First-principles data

r2SCAN+rVV10 with HSE06 band edges predicts that a BiOCl (001) [P4/nmm]/La2Sn2O7 (100) [Fd-3m] junction has an Ev(BiOCl) - Ev(La2Sn2O7) of -0.69 eV.

PET-OMat-S+D3(BJ) (machine-learned potential) gives Cs2SnBr2Cl2I2 (space group Fmmm, #69) a largest normal-mode wavenumber at the simulation cell's Brillouin-zone center of 261.7 cm^-1 and a Cs2SnBr4I2–Cs2SnCl4I2 mixing energy (I4/mmm endmembers as reference) of 3.319 meV atom⁻¹.

r2SCAN+rVV10 predicts that TcCl4 (space group Pbca, #61) has a CBM effective mass of 31.00 m0.

DFT (r2SCAN) predicts that TmTa5B12 (space group P2/m, #10) has a mean atomic volume of 9.4 Å3/atom.

r2SCAN+rVV10 predicts that BaAgVTe3 (space group P21/m, #11) has a ΔHf of -0.93 eV per atom.

r2SCAN+rVV10 predicts that Ga2TeSe2 (space group I41md, #109) has a hull distance of 0.0 meV atom⁻¹, a cohesive energy of 3.39 eV per atom, a mass density of 4.99 g/cm^3 and a ΔEf with SOC of -0.597 eV per atom.

DFT (r2SCAN) gives Ti2Nb5Ru (space group Pbam) an electronic density of states at the Fermi level N(EF) of 1.20 per eV per atom.

r2SCAN50 gives MgCd2Hg2Te5 (space group Imm2) a theoretical band gap Eg of 3.31 eV.

DFT (r2SCAN) predicts that Ga at infinite dilution in MnP-type NiSi (space group Pnma, #62) (remark: it replaces Si; with a chemical potential of -0.31 eV for the replaced atom) has a solution energy relative to the elemental solute of -0.15 eV.

r2SCAN with HSE06 band edges gives interstitial Y in Y(CN2)F (space group P21/m) an unpaired-electron count n_unp at a net charge of +3 of 0.00, an unpaired-electron count n_unp at a net charge of +1 of 0.00, an unpaired-electron count n_unp at a net charge of 0 of 1, an unpaired-electron count n_unp at a net charge of -1 of 0.00 and an unpaired-electron count n_unp at a net charge of -3 of 0.00.

r2SCAN+rVV10 gives C12H10Cl2HgN4 (space group P-1, #2) a CBM effective mass of 5.40 m0.

r2SCAN with HSE06 band edges gives the oxygen self-interstitial in monoclinic ZrO2 (space group P21/c, #14) a ZPL (h⁺ capture at q = -1) of 2.66 eV and a relaxation energy E_rel (hole capture, initial charge -1) of 2.11 eV.

DFT (r2SCAN) predicts that CuMgO2 (space group Cmme) has an rms vibrational amplitude of copper along a single axis at T = 0 K of 0.039 angstrom, an rms vibrational amplitude of magnesium along a single axis at T = 0 K of 0.049 angstrom and an rms vibrational amplitude of oxygen along a single axis at T = 0 K of 0.053 angstrom.

r2SCAN with HSE06 band edges predicts that Ca/BeTe (001) (remark: this method failed a lab check: a barrier's change between two contacts on one III–V crystal; this method failed a lab check: a barrier's change between two nitrides or other such compounds on Si or Ge) has a ΦBn of 0.865 eV and a ΦBp of 1.54 eV.

r2SCAN+rVV10 gives Hg2TaF6 (space group Cmmm) a lightness in the CIE L*a*b* color space of 68, an a* value of 0.00, a CIELAB yellow-blue coordinate b* of 2 and a chroma in the CIE L*a*b* colour space of 2.

MN12-L gives Li3TaO4 (space group Pmn21, #31) (at p = 7.5 GPa) a theoretical minimum vertical band gap of 4.850 eV. Experimentally, Li3TaO4 (alloy, Fm-3m) at ambient pressure has a smallest direct gap of 4.95 eV (diffuse reflectance).

r2SCAN+rVV10 predicts that Ta(110) on Ti2N(110) (anti-rutile structure) has a work of separation of 3.87 J m-2, a work of adhesion (capped at twice the metal surface energy) of 3.87 J m-2, a Young's contact angle of 69 degrees and a metal–substrate distance of 1.69 angstrom.

DFT (r2SCAN) gives ordered Mg0.25Zn0.75O (space group Cm, #8) (remark: signs depend on the cell's orientation) a piezoelectric charge coefficient d31 of -8.4 pC/N, a piezoelectric charge coefficient d32 of 2.8 pC/N, a piezoelectric charge coefficient d33 of 5.2 pC/N and a piezoelectric charge coefficient d35 of -2.5 pC/N.

DFT (r2SCAN) predicts that Rb4BeO3 (space group P-1, #2) has a stiffness coefficient c11 of 56.2 GPa, a stiffness coefficient c12 of 20.5 GPa, a stiffness coefficient c13 of 19.7 GPa, a stiffness coefficient c22 of 63.7 GPa, a stiffness coefficient c23 of 22.9 GPa and a stiffness coefficient c33 of 45.5 GPa.

PBEsol+D3(BJ) predicts that Cd2Hg4S3Se3 (space group P3m1, #156) (+3.6% equibiaxial strain in (0001)) (remark: doubtful: the gap is so narrow that the bands may be crossed or inverted) has a theoretical band gap Eg of 0.07 eV.

HSEsol predicts that In2NP (space group P3m1, #156) (-0.75% equibiaxial strain in (0001)) has a theoretical band gap Eg of 0.00 eV.

r2SCAN+rVV10 gives Y2O3–ZrO2–HfO2 glass (32.5 mol% Y2O3, 39.7 mol% ZrO2, 27.8 mol% HfO2) (remark: a learned potential made the glass; this method failed its lab check; its conductivities tend to be low) an Allen–Feldman κ at 600 K of 1.04 W/m-K.

r2SCAN+rVV10 predicts that a (001)-oriented Ti3Ni2Si4 surface (space group C2/m, #12) (film thickness 20.4 Å) has a density of states within about 0.2 eV of the Fermi energy of 0.492 states/eV per atom.

PET-OMAD-S (machine-learned potential) predicts that Ta2W3Ga (space group Cmmm, #65) has a mean atomic volume of 16.0 Å3/atom.